DFT results

| Crystal | Symmetry | expt. | Theory | Result |
|---|---|---|---|---|
| monoclinic calcium tellurate (CaTeO4) | P21/c | - | HSE06 | calculated direct gap E_g^dir 3.68 eV; calculated E_gap with SO coupling 3.51 eV; calculated SOC-corrected minimum direct gap 3.68 eV |
| orthorhombic Ba3 Br1 O10 P3 | P212121 | - | HSE06 | calculated direct gap E_g^dir 6.75 eV; calculated E_gap with SO coupling 6.69 eV |
| monoclinic Be1 Ga1 N3 Si1 | P21 | - | HSE06 | calculated direct gap E_g^dir 5.77 eV; calculated E_gap with SO coupling 5.77 eV; D_calc 4.46 g cm⁻³; energy relative to the most stable decomposition products 31 meV/atom |
| tetragonal ordered Hg0.5Cd0.5Te | I-42d | - | HSE06 | calculated direct gap E_g^dir 0.75 eV; calculated E_gap with SO coupling 0.45 eV; calculated SOC-corrected minimum direct gap 0.45 eV |
| C18H24N4O8S2 | P-1 | - | HSE06 | calculated direct gap E_g^dir 4.09 eV; calculated E_gap with SO coupling 4.06 eV |
| monoclinic lithium gadolinium borate (Li6Gd(BO3)3) | P21/c | - | HSE06 | calculated direct gap E_g^dir 6.45 eV |
| MgIn2GeN4 | Pc | - | HSE06 | calculated direct gap E_g^dir 2.12 eV |
| Ba3GeO4 | Pmn21 | - | HSE06 | calculated direct gap E_g^dir 3.79 eV; calculated E_gap with SO coupling 3.54 eV |
| triclinic F13 K2 | P-1 | - | HSE06 | calculated direct gap E_g^dir 3.98 eV |
| C21H18O7 | P1 | - | HSE06 | calculated direct gap E_g^dir 2.52 eV; calculated E_gap with SO coupling 2.50 eV |
| monoclinic Ba2 H4 Ni1 | C2/c | - | r2SCAN | calculated direct gap E_g^dir 0.80 eV |
| monoclinic F8 K2 Pb3 | C2/m | - | HSE06 | calculated direct gap E_g^dir 4.58 eV; calculated E_gap with SO coupling 4.23 eV; calculated SOC-corrected minimum direct gap 4.33 eV |
| orthorhombic Ca1 Sc2 Te4 | Imma | - | HSE06 | calculated direct gap E_g^dir 0.87 eV; calculated E_gap with SO coupling 0.56 eV; calculated SOC-corrected minimum direct gap 0.56 eV |
| trigonal C12 F18 In1 K3 O12 | P-3 | - | r2SCAN | calculated direct gap E_g^dir 5.48 eV |
| trigonal As2 Se6 Sn1 Tl2 | P-3 | band gap 1.08 eV (powder, diffuse reflectance) | HSE06 | calculated direct gap E_g^dir 1.39 eV; calculated E_gap with SO coupling 1.11 eV; calculated SOC-corrected minimum direct gap 1.36 eV |
| rhombohedral Ac1 B4 Fe3 O12 | R32 | - | r2SCAN+U | calculated direct gap E_g^dir 2.58 eV; calculated E_gap with SO coupling 2.54 eV |
| trigonal Ag2 Al1 O4 Sc1 | P-3m1 | - | HSE06 | calculated direct gap E_g^dir 3.91 eV; calculated E_gap with SO coupling 2.95 eV |
| Cs2TcH9 | P-62m | - | HSE06 | calculated direct gap E_g^dir 5.82 eV; calculated E_gap with SO coupling 5.71 eV |
| triclinic Ag1 Cl8 Na2 Pb1 | P-1 | - | HSE06 | calculated direct gap E_g^dir 1.69 eV; calculated E_gap with SO coupling 1.65 eV |
| monoclinic Al2 O11 Te4 | P21/c | - | r2SCAN | calculated direct gap E_g^dir 3.28 eV; calculated E_gap with SO coupling 3.16 eV |
| tetragonal N3 Sn1 Sr2 Y1 | I-42m | - | r2SCAN | calculated direct gap E_g^dir 1.14 eV |
| orthorhombic Ba2 F2 S3 Sn1 | Pnma | Ba2 F2 S3 Sn1 (orthorhombic): band gap 3.21 eV (powder) | r2SCAN | calculated direct gap E_g^dir 2.79 eV; calculated E_gap with SO coupling 2.75 eV |
| orthorhombic Cd1 Ge2 K2 O6 | C2221 | - | HSE06 | calculated direct gap E_g^dir 4.22 eV; calculated E_gap with SO coupling 4.22 eV |
| monoclinic Be1 Ca1 F5 Na1 | C2/c | - | HSE06 | calculated direct gap E_g^dir 8.88 eV; calculated E_gap with SO coupling 8.88 eV |